sulvanite-type copper tantalum selenide by DFT-HSE06 -> calculated E_g 2.54 eV; vs measured: band gap = 2.43 eV (powder, optical absorption)
SrCa2Te3 [Immm, No. 71] by r2SCAN and r2SCAN+rVV10 -> largest ω_LO among the polar modes 212 cm⁻¹
LuScInF7 [Immm, No. 71] by DFT-PBEsol -> median optical transition energy E_med 8.563 eV, ΔE_mix vs. Cmmm Sc2InF7 and Cmmm Lu2InF7 1.185 meV/atom
LaMg2Ni9 [R-3m, No. 166] by DFT-r2SCAN -> Im ε_inter at ħω = 3 eV 10, Im ε_inter at ħω = 5 eV 8.5